r2SCAN+U predicts that Tl3Cu2CdF9 (C2) has a dNN(Cu–F) of 1.90 Å, a dNN(Cd–F) of 2.19 Å and a dNN(Tl–F) of 2.76 Å. PET-OMat-S (machine-learned potential) predicts that MnCuSn (Pnma) has an isotropic shear modulus μ (Hill approximation) of 24.04 GPa, a VRH-averaged elastic modulus E of 64.87 GPa, a highest Gamma-point phonon wavenumber of the calculated cell of 219.5 cm^-1, a Poisson's ratio (Voigt–Reuss–Hill average) of 0.349, a vL (polycrystal) of 3.619 km s⁻¹ and a speed of sound (shear waves, polycrystal) of 1.742 km s⁻¹. r²SCAN predicts that SrMg3In2 (C2/m) has an ε′(633 nm) of -5.1 and an optical dielectric constant (imaginary part, 633 nm) of 23. r²SCAN predicts that Hf2SnB (P63/mmc) has a DOS(EF) of 0.25 per eV per atom. r²SCAN gives MgTiMoO6 (P3) a formation energy of -2.69 eV/atom. r2SCAN+U+rVV10 gives CoO2 (C2/m) an electron effective mass along [010] of 2.2 m0 and an electron effective mass along a of 4.0 m0. r2SCAN+SOC predicts that holes in BaAlGeF (P4/nmm) (remark: The undoped crystal's own electrons and holes change the coefficient by 10 μV/K or more up to 10²⁰ per cm³ at 300 K, up to 10²¹ at 600 K and up to 10²¹ at 900 K, and the second set's often at heavier doping and lower temperature too. Those values hang on the overlap, and on giving electrons and holes the same relaxation time. r2SCAN can close a real gap. HSE06 gives these bands no gap) has a maximum power factor per unit relaxation time (PF/τ) at 600 K of 13 ×10¹⁰ W/(m K² s) and a maximum power factor per unit relaxation time (PF/τ) at 900 K of 18 ×10¹⁰ W/(m K² s). r²SCAN predicts that CaYCu2Ga4 (Amm2) has an average net Bader charge per Ca atom of 1.33 e, an average net Bader charge per Y atom of 1.62 e, an average net Bader charge per Cu atom of -0.62 e and an average net Bader charge per Ga atom of -0.43 e. r²SCAN predicts that BaPtZnGa (R3m) (remark: metallic, and in good metals electrons carry most of the heat) has a bulk/shear modulus ratio of 2.84, a longitudinal speed of sound of 3.43 km s⁻¹, a transverse wave speed cT of 1.68 km s⁻¹, a mean sound speed of 1.89 km s⁻¹, a characteristic Debye temperature Θ of 193 K and a minimum lattice thermal conductivity of 0.45 W/(m·K). r2SCAN+rVV10 predicts that CsCuZnTe2 (Cmme) has a 5p orbital population per Cs atom (occupied states) of 6.0, a centroid of the occupied Cs 5p PDOS (E_VBM = 0) of -8.83 eV, a 3d orbital population per Cu atom (occupied states) of 9.9, a centroid of the occupied Cu 3d PDOS (E_VBM = 0) of -1.43 eV, a 3d orbital population per Zn atom (occupied states) of 10 and a centroid of the occupied Zn 3d PDOS (E_VBM = 0) of -6.80 eV. r²SCAN predicts that Gd3AlO6 (Cmc21) has a vibrational free energy at 50 K of 63 meV/atom, a vibrational free energy at 100 K of 62 meV/atom, a vibrational free energy at 200 K of 52 meV/atom, a vibrational free energy at 298 K of 34 meV/atom, a vibrational free energy at 600 K of -57 meV/atom and a vibrational free energy at 1000 K of -233 meV/atom. r2SCAN+rVV10 predicts that PuTeBr (Cmcm) has a largest local spin moment inside an integration sphere of 4.84 μ_B. r²SCAN gives PtAl2 on β-Ga2O3(100) an interfacial energy per unit area (γ_int) of -2.54 J m⁻². PET-MAD-S 1.6 (machine-learned potential) gives Cd4SSeTe2 (R3m) a lowest zone-centre optic mode frequency (negative when imaginary) of 24.95 cm^-1. r2SCAN+U shifted to the HSE06 gap gives FeV(PO4)2F2 (P-1) a calculated optical absorption onset relative to Eg of 0.08 eV, an E_onset (direct absorption, α = 10/μm) of 2.60 eV, an optical absorption coefficient for vertical transitions at a wavelength of 589 nm of 0.00 per μm and an ideal solar conversion efficiency of a 0.5 micron thick PV cell without phonon-assisted absorption of 12.6 %. GGA-PBEsol gives CrIr5As (P4/mmm) (on the lattice of CrPt5As) a density of states within about 0.2 eV of the Fermi energy of 0.683 states/eV per atom, a spin polarisation near the Fermi level of 25.47 %, a maximum site-projected spin moment of 0.992 μ_B, a uniaxial magnetocrystalline anisotropy constant Ku (positive for easy axis) of -4.410 MJ/m³ and an orbital magnetic moment of the most magnetic element of 0.073 μ_B. r²SCAN predicts that Sn2AsS (R-3m) has an average net Bader charge per Sn atom of 0.92 e, an average net Bader charge per As atom of -0.85 e and an average net Bader charge per S atom of -0.98 e. r2SCAN+U gives FeInO3 (Pnma) a mean Bader basin volume V_Bader of Fe of 7.4 Å3, a mean Bader basin volume V_Bader of In of 11.6 Å3 and a mean Bader basin volume V_Bader of O of 11.8 Å3. r2SCAN+U gives Mo4O11 (Cc) an a-axis hole mass mh,a of 0.98 m0 and a hole mass along the b-axis of 1.2 m0. r2SCAN+rVV10 gives YSb2 (C2/m) an Y 4d partial density of states at the Fermi level per eV per Y atom of 0.17, a Sb 5s partial density of states at the Fermi level per eV per Sb atom of 0.025 and a Sb 5p partial density of states at the Fermi level per eV per Sb atom of 0.28. r2SCAN+rVV10 gives C2H3N3O5SZn2 (Pnma) a CBM effective mass of 4.10 m0. Experimentally, NbIr3 (Pm-3m) has a volume of 14.72 Å³/atom (diffraction). SCAN predicts that NbIr3 (Pm-3m) has a volume per atom of 14.4 Å³ per atom. r²SCAN gives Sr2ZnGa7 (P-4m2) an interband ε2 averaged over 800–2500 nm of 23. r2SCAN+U gives Zn2GaV3O8 (R-3) (temperature: 600 K) an intragrain lattice thermal conductivity along a for a grain size of 100 nm of 5.9 W/(m·K), an intragrain lattice thermal conductivity along b for a grain size of 100 nm of 5.9 W/(m·K) and an intragranular κ_lat along the c axis (grain size 100 nm) of 6.2 W/(m·K).